Calculated properties

formula; symmetry; system; functional; remark; result; experimental value
B2 Ni2 Y1; #70; ε_[001] = -1%, uniaxial; PET-MAD-S 1.6 (machine-learned potential); doubtful: it relaxed to a cell whose proportions differ from the given one's by over 8%; "strain energy 0.034 meV/atom; stress along the uniaxial loading direction (positive for tension) -0.141 GPa"; -
As1 O1 S2 Sb1; #129; -; rVV10; -; volume 19.8 Å³ per atom; -
Rh1 Ti2 W2; #139; -; DFT-r2SCAN; -; "intensity reflection coefficient at 450 nm 56 %; intensity reflection coefficient at 550 nm 60 %; intensity reflection coefficient at 633 nm 61 %; intensity reflection coefficient at 650 nm 61 %"; -
CrVO₄ (chromium vanadate); #12; -; r2SCAN+U; without scattering by spins; "BTE-calculated LTC along the a axis at room temperature using r2SCAN+U 9.36 W m⁻¹ K⁻¹; b-axis lattice thermal conductivity κl at room temperature from Boltzmann transport theory at the r²SCAN+U level 19.28 W m⁻¹ K⁻¹; lattice thermal conductivity along the c axis at room temperature (BTE, r2SCAN+U) 11.58 W m⁻¹ K⁻¹; phonon thermal conductivity κph in the direction where it is highest, from the Boltzmann equation with r2SCAN+U at room temperature 19.28 W m⁻¹ K⁻¹; κl,avg (300 K, isotopically pure, BTE, r²SCAN+U) 13.42 W m⁻¹ K⁻¹"; -
ZrSiO₄ (zirconium silicate); #141; F_O; PBE0; the host may rearrange around F_O(-1); metastable acceptor ionization energy (0/−1) 5.45 eV; -
Y5Si3; P63/mcm; Cd substituting for Si, 1 in 18; DFT-HSE06; -; density of states within about 0.4 eV of the Fermi energy 0.472 states/eV per atom; -
N2 Nb1 Ti1; #26; -; SevenNet-0 (machine-learned potential); -; lowest Γ-point phonon frequency excluding acoustic modes (imaginary reported as negative) 124.4 1/cm; -
LaIn2BiTe2S2; P2/m; -; DFT (LDA); doubtful: it includes the strain energy of another functional's geometry; LaIn₂BiTe₄–LaIn₂BiS₄ mixing energy (P2/m endmembers as reference) 31.76 meV/atom; -
spinel ZnGa2O4; Fd-3m; -; DFT-r2SCAN; -; highest LO frequency of the IR-active modes 669 1/cm; -
Co3Ni; P63/mmc; -; SCAN+rVV10; -; E_form -0.05 eV per atom; -
Pd4 Sc3; #148; -; DFT-r2SCAN; -; "unscreened Drude plasma energy 3.13 eV; minimum Drude plasma frequency over polarization directions 3.05 eV; lowest bulk plasmon energy 10.18 eV; plasmonic quality factor −ε1/ε2 at 633 nm 0.09; fraction of incident sunlight absorbed by an opaque specimen 42 %; fraction of daylight transmitted by a 10-nm-thick film 37 %"; -
ordered ScPt₂Ga₀.₅Al₀.₅; #164; -; DFT-r2SCAN; -; "Sc 3d contribution to N(EF) in states per eV per Sc atom 0.78; Pt 5d contribution to N(EF) in states per eV per Pt atom 0.21; Ga 4s contribution to N(EF) in states per eV per Ga atom 0.039; Ga 4p contribution to N(EF) in states per eV per Ga atom 0.81; Al 3p contribution to N(EF) in states per eV per Al atom 0.87"; -
Al2 Cs2 O10 Si3; #43; hole transport; r2SCAN with spin–orbit coupling; -; "maximum PF/τ at room temperature 7.0 ×10¹⁰ W/(m K² s); maximum PF/τ at 600 K 7.4 ×10¹⁰ W/(m K² s); maximum PF/τ at 900 K 7.2 ×10¹⁰ W/(m K² s)"; -
Ge3 Hf3 Ti2; #193; (0001) face; DFT-r2SCAN; -; surface formation energy 2.02 J m-2; -
Hf6 Ni1 Sb2; #189; -; DFT-r2SCAN; -; "bandwidth of hyperbolic dispersion 0.10 eV; mean interband ε″ (800–2500 nm) 29"; -
Ag3 Au4 Cd1 In1; #2; ordering with P1̄ symmetry, 67% of pairs unlike; DFT-HSE06; -; calculated band-gap energy 0.00 eV; -
Ag1 Au2 Ba6 Pd1; #146; -; DFT-r2SCAN; -; "elastic constant C11 28.1 GPa; elastic constant C12 13.4 GPa; elastic constant C13 14.0 GPa; elastic constant C33 29.8 GPa; elastic constant C44 10.6 GPa; elastic constant C14 -0.8 GPa"; -
InN (indium nitride); #194; -; MACE-MPA-0 (machine-learned potential); -; volume 13.2 Å³ per atom; InN (P63mc): volume = 15.39 Å³/atom (diffraction)
S8 Sn1 Ti2 Zr1; #156; Vac_Ti⁰ (site 2 of 2), 36-site supercell, all Δμ = 0 relative to the elemental phases; DFT (LDA); doubtful: it includes the strain energy of another functional's geometry; ΔEf 4.85 eV; -
ordered Hg₀.₂₅Cd₀.₇₅Te; #121; -; r2SCAN with spin–orbit coupling; The undoped crystal's own electrons and holes change the coefficient by 10 μV/K or more up to 10¹⁸ per cm³ at 600 K and up to 10¹⁹ at 900 K, and the second set's often at heavier doping and lower temperature too. Those values hang on the gap, and on giving electrons and holes the same relaxation time. r2SCAN usually makes a gap too narrow. HSE06 gives these bands a gap of 0.87 eV; "intrinsic carrier concentration ni at room temperature 1e+14 per cm³; intrinsic carrier concentration ni at T = 600 K 5e+16 per cm³; intrinsic carrier concentration ni at T = 900 K 5.4e+17 per cm³"; -
diamond cubic Si; Fd-3m; Te on Si's site next to interstitial F; DFT-HSE06; -; "donor level (+1/0) above Ev 1.12 eV; donor ionization energy (+1/0) 0.02 eV"; -
Co2 Ge1 Si2; #164; lattice parameters set to Co₂Ga₂Ge values; DFT-r2SCAN; -; room-temperature resistivity 51.6 μΩ·cm; -
Al3 Pt1 Sr1; #62; -; DFT-r2SCAN; -; resistivity × MFP, worst axis 33.1 ×10⁻¹⁶ Ω m²; -
Pd2 Pt1 V1; #139; -; DFT-r2SCAN; -; DOS at EF with SOC 0.74 per eV per atom; -